r2SCAN+U and PBEsol+U gives V3S5 (P1, no. 1) (remark: signs depend on the cell's orientation) a piezoelectric stress coefficient (e31) of -0.16 C/m², a piezoelectric stress coefficient (e32) of 0.39 C/m², a piezoelectric stress coefficient (e33) of 0.44 C/m², a piezoelectric stress coefficient (e34) of -0.29 C/m², a piezoelectric stress coefficient (e35) of -0.22 C/m² and a piezoelectric stress coefficient (e36) of -0.26 C/m².
r2SCAN+U gives potassium red bronze (KMo3O9) an energy above hull of 20 meV/atom and a density of 4.35 g/cm³.
DFT (PBEsol) predicts that a neutral vacancy on the molybdenum sublattice in MoPd6Zn (P4/mmm, no. 123) (relative to the pure elements, supercell of 32 atoms) has a formation energy of 1.5 eV.
r2SCAN meta-GGA gives triclinic CuWO4 (P-1) (+1.2% biaxial strain in the (001) plane) a volume of 11 Å³ per atom. In the lab, unstrained CuWO4 (P-1) shows a volume of 11.10 Å³/atom (diffraction).
r2SCAN meta-GGA gives ordered RbMg0.5Zn1.5F6 (R-3m, no. 166) a net magnetic moment of 0.1 μB per atom.
r2SCAN meta-GGA gives KRu2(P2O7)2 (P-1, no. 2) a calculated band gap of 0.0 eV.
SCAN+rVV10 gives La2AsO2 (I4/mmm, no. 139) (fixed Y2AsO2 cell) a calculated band gap of 0.0 eV.
r2SCAN+U predicts that BaCo3(P2O7)2 (P21/c, no. 14) has an electrons per atom (filled shells, Ba 5p) of 6.0, a band centre from the valence band top (filled shells, Ba 5p) of -10.70 eV, an electrons per atom (filled shells, Co 3d) of 7.2, a band centre from the valence band top (filled shells, Co 3d) of -2.31 eV, an electrons per atom (filled shells, P 3p) of 1.1 and a band centre from the valence band top (filled shells, P 3p) of -6.00 eV.